Calculated properties

| Crystal | Space group | Functional | V/N [Å³ per atom] | experiment |
|---|---|---|---|---|
| RbIn4Br5 | R-3m | r2SCAN+rVV10 | 36 | - |
| TaSb2 | I4/mcm | DFT-LDA | 21 | - |
| hexagonal Zr2AlN (zirconium aluminum nitride) | P63/mmc, #194 | r2SCAN meta-GGA | 16 | - |
| tetragonal Ba4SnTeS4 | P4/nmm, #129 | r2SCAN meta-GGA | 33 | - |
| cubic cesium iodate | Pm-3m, #221 | r2SCAN+rVV10 | 16 | CsIO3 (R3m): volume 20.37 Å³/atom (296 K, diffraction) |
| monoclinic Na2FeCrS4 (sodium iron chromium sulfide) | P2/c, #13 | r2SCAN meta-GGA | 18 | - |
| Sc2SeS | P4/mmm | PET-OMAD-S (machine-learned potential) | 18 | - |
| TiSeI | P21/m | r2SCAN+rVV10 | 27 | - |